Computed values

Compound	Space group	System	lab value	Functional	V/N [Å³ per atom]
BaMgAg	P4/nmm	-	-	PET-MAD-S 1.6 (machine-learned potential)	31
FeRh3Ga4	Im-3m	-	-	DFT-PBEsol	13
Mg₂Rh₂Si	P4/mbm	-	-	DFT-r2SCAN	16
Y2Mg	P4/mmm	-	-	DFT-r2SCAN	30
Sr₈In₂Si	Immm	-	-	DFT-r2SCAN	39
ScTiSi	P4/nmm	-	-	DFT-r2SCAN	18
Cd3ZnSe2Te2	R3m	-	-	PBEsol0	29
K6OI2Cl2	C2/m	-	-	r2SCAN+rVV10	36
Tm₂CdS₄	Fd-3m	-	-	r2SCAN+D4	24
NbMoMn₃P₅	R3m	-	-	r2SCAN+rVV10	14
Mg₂Y₃Al	P-3m1	-	-	DFT-PBEsol	25
HgBr₂	P3m1	-	HgBr2 (Cmc21): volume = 32.73 Å³/atom (diffraction)	DFT (LDA)	28
Na₂NiO₂	Immm	(100) plane strained biaxially by -1.5%	unstrained Na2NiO2 (Cmc21): volume = 11.84 Å³/atom (diffraction)	MACE-MPA-0 (machine-learned potential)	13
BeZnSeTe	Pmm2	uniaxial strain ε = +1.5% along [001]	-	PET-OMat-S+D3(BJ) (machine-learned potential)	22
Sn₂Te₅	C2/m	-	-	r2SCAN+rVV10	35
Nb3CrZn2C	Fd-3m	-	-	DFT-PBEsol	14
V₂P	Pnma	-	-	r2SCAN+rVV10	12
fct CoPt	-	-	volume = 13.34 Å³/atom (diffraction)	DFT-r2SCAN	13
La₃Co₄Ga₄	I-43m	-	-	DFT-r2SCAN	19
CsFeTe₂	I-4m2	-	-	r2SCAN+rVV10	35
Lu5Zr2TiN8	R-3m	-	-	DFT-r2SCAN	12
MoRu₃Al₂	P4/mmm	-	-	DFT-PBEsol	14
TlAlGeO4	P31c	-	-	DFT-r2SCAN	16
BaNiSi	Pnma	-	-	DFT-r2SCAN	25
Rb₂GaTe₃O₁₂	R-3m	-	-	DFT-r2SCAN	14
C7H11N3O3	P-1	-	volume = 8.89 Å³/atom (90 K, diffraction)	r2SCAN+rVV10	9
Mg₂CdSe₃	Cmc2₁	-	-	DFT-r2SCAN	27
Mg₃ZnO₄	R-3m	-	-	DFT-r2SCAN	9
KSr₂NpCl₈	Pmmm	-	-	r2SCAN+rVV10	28
LaHoPdSe3	P21/m	-	-	DFT-r2SCAN	24
SrLaO₄	Cm	-	-	DFT-PBEsol	16
PdPtSe₄	P2₁/c	1/1 superlattice	-	PET-OMAD-S (machine-learned potential)	19